| formula | symmetry | case | theory | remark | result | expt. |
|---|---|---|---|---|---|---|
| hexagonal Sb2Te | P-3m1 | - | r2SCAN+D3(BJ) | - | length of lattice vector a 4.308 Å; c-axis lattice parameter 17.78 Å; theoretical density 6.471 g cm⁻³; average nearest-neighbour interatomic distance 2.981 Å; shortest Sb–X distance (X in the first shell) 2.911 Å; longest Sb bond length in the first coordination shell 3.165 Å | a = 4.25, c = 17.58 Å |
| Ca<sub>2</sub>AgIn<sub>3</sub> | Pmm2 | - | DFT (r2SCAN) | - | λ at the reflectance dip 490 nm; reflectance at the dip minimum 50 % | - |
| D88 Mo<sub>5</sub>Si<sub>3</sub> | - | - | DFT (r2SCAN) | - | density of states at the Fermi level 0.83 per eV per atom | - |
| YNi<sub>2</sub>Ga | P6<sub>3</sub>/mmc | - | DFT (r2SCAN) | - | DOS near E<sub>F</sub> (about ±0.2 eV) 0.549 states/eV per atom | - |
| molybdomenite (PbSeO<sub>3</sub>) | - | - | DFT (r2SCAN) | - | electron polaron coupling constant α 3.03; electron polaron stabilization energy 107 meV; polaron-renormalized electron effective mass 1.0 m_e; valence-band Fröhlich constant 6.34; mean longitudinal optical phonon energy 34 meV | - |
| La<sub>6</sub>Ag<sub>3</sub>Zn | P2<sub>1</sub>/m | - | DFT (r2SCAN) | - | Zn 3d orbital occupancy per atom 9.9; occupied Zn 3d band center relative to the Fermi level -7.08 eV | - |
| Sr<sub>2</sub>InNpS<sub>6</sub> | P2<sub>1</sub>/c | - | r2SCAN+rVV10 | - | magnitude of the In quadrupole coupling constant 57.8 MHz; highest pure quadrupole resonance frequency of indium 9.63 MHz | - |
| perovskite DyGaO<sub>3</sub> | - | - | a model fitted to full electron-phonon transport (PBEsol, on bands fitted to HSE06's) | - | optimal orientation-averaged n-type S²σ from a model fitted to full e-ph matrix elements 3.4 μW/(cm K²) | - |
| C10H13ClN2O4 | P21 | - | r2SCAN+rVV10 | - | E<sub>hull</sub> 299 meV atom⁻¹; cohesive energy 4.62 eV/atom; theoretical density 1.51 g cm⁻³ | - |
| SrIn<sub>2</sub>I<sub>4</sub> | C2/m | - | hybrid DFT (HSE06) | - | calculated minimum direct band gap 2.98 eV; calculated band gap with SOC 2.72 eV; calculated direct band gap with SOC 2.91 eV | - |
| ilmenite NiTiO<sub>3</sub> | R-3 | +4.5% axial strain along [1-100] at fixed cross-section | DFT (LDA) | not the ground state | net magnetization 0.40 μB per atom | unstrained NiTiO3 (R-3): saturation moment per atom 0.446 μB (in a saturating field, 1.5 K, pulsed-field magnetisation) |
| AgCoF<sub>6</sub> | P-1 | - | r2SCAN+U+rVV10 and HSE06 | - | ν of the strongest IR band 651 cm^-1; absolute infrared intensity of the most intense band 543 km/mol; total intensity of the IR-active modes 2311 km/mol; ω<sub>LO</sub>,max 725 cm^-1 | - |
| Al2O3 | C2/m | - | DFT (r2SCAN) | without LO-TO splitting | highest Γ-point phonon frequency 927 cm^-1 | Al2O3 (corundum, R-3c): highest zone-centre phonon 751 cm⁻¹ (ceramic, Raman backscattering) |
| fcc Ag(111) on a tetragonal CsAgO(110) substrate, fit 2 | - | - | r2SCAN+rVV10 | this method failed a lab check: work of separation | work of separation per unit area 0.557 J/m2 | - |
| PdCu<sub>5</sub>Zn<sub>4</sub> | C2/m | - | DFT (r2SCAN) | - | formation enthalpy -0.17 eV/atom | - |
| Tl2BaNbCl8 | P2/m | - | r2SCAN+rVV10 | - | mean Bader charge on thallium atoms 0.77 e; mean Bader charge on barium atoms 1.64 e; mean Bader charge on niobium atoms 2.18 e; mean Bader charge on chlorine atoms -0.67 e | - |
| R-phase BiFeO<sub>3</sub> | - | - | r2SCAN+U | - | theoretical density 8.29 g cm⁻³; formation energy ΔE<sub>cp</sub> relative to the most competing phases 4 meV atom⁻¹ | density 8.37 g/cm³ |
| BaMg<sub>4</sub>In | Cmcm | - | DFT (r2SCAN) | - | bulk modulus 30 GPa | - |
| TaMoN | P4/nmm | - | PBEsol+DMFT | - | largest long-lived d-shell local moment in the paramagnetic state 0.084 μ_B; maximum instantaneous local moment of a d shell 1.709 μ_B; QP mass enhancement 1.051 | - |
| Cs2MoF6 | P-3m1 | - | r2SCAN+U | the magnetic order is undecided | maximum magnetic moment on an individual atom 1.12 μ_B; μ<sub>0M</sub> 0.14 T; FM stabilisation energy against the most favourable competing order 0.0 meV per magnetic atom | - |
| Y2Pt3CuSi4 | P-4m2 | (112) surface, ending in PtSi over Y2PtCuSi2 | DFT (r2SCAN) | - | direction-averaged surface stress (tensile positive) 1.8 N/m | - |
| ZnSc<sub>2</sub>S<sub>4</sub> thiospinel | - | - | r2SCAN+rVV10 | - | highest principal lattice thermal conductivity (LTC) at 300 K from an r2SCAN phonon BTE calculation 9.62 W/m·K | - |
| Rh<sub>3</sub>Pt<sub>7</sub> | C2/m | (100)-oriented surface, slab thickness = 13.7 Å | DFT (r2SCAN) | - | E<sub>surf</sub> 2.26 J/m2 | - |
| Ba<sub>4</sub>GdCu<sub>3</sub>O<sub>9</sub> | Pm-3n | (100)-oriented surface | DFT (r2SCAN) | - | E<sub>surf</sub> 1.09 J/m2 | - |
| KTiS<sub>2</sub> | R-3m | - | DFT (r2SCAN) | - | Ti 3d PDOS at E<sub>F</sub> (states/eV/Ti atom) 0.97; S 3p PDOS at E<sub>F</sub> (states/eV/S atom) 0.078 | - |
| MgCu<sub>2</sub>Ga | P4/mmm | [100], [001] shear strain component = +3.6% | HISS | - | calculated band gap 0.00 eV | - |
| BaSeO<sub>3</sub> | P2<sub>1</sub>/m | - | r2SCAN shifted to the HSE06 gap | - | energy at which direct absorption first reaches 1 per micrometre 5.33 eV; calculated absorption threshold measured from the band-gap energy 0.04 eV; energy at which direct absorption first reaches 10 per micrometre 5.82 eV; 589 nm absorption coefficient due to k-conserving transitions 0.00 per μm; ideal solar cell efficiency η (thickness L = 0.5 μm, direct absorption) 0.0 % | - |
| CaPb<sub>2</sub>Te<sub>3</sub> | Immm | under uniaxial strain of +0.5% in the [010] direction | TASK | - | m<sub>h</sub>* (harmonic average over directions) 0.208 m_e | - |
| Na<sub>3</sub>CeAc<sub>2</sub>Se<sub>6</sub> | C2/m | - | r2SCAN+rVV10 | - | E<sub>hull</sub> 5 meV atom⁻¹; cohesive energy 4.61 eV/atom; theoretical density 5.40 g cm⁻³; formation energy E<sub>f</sub> calculated with spin–orbit coupling (SOC) -1.976 eV/atom | - |
| WPd<sub>6</sub>Cu<sub>5</sub> | Cmmm | - | DFT (r2SCAN) | - | formation enthalpy -0.07 eV/atom | - |
| Pt<sub>2</sub>Cu<sub>4</sub>Zn | C2/m | - | DFT (r2SCAN) | - | net magnetization 0.00 μB per atom | - |
| ideal β-cristobalite GaPO<sub>4</sub> | - | - | DFT (PBEsol) | - | bulk modulus 119 GPa | - |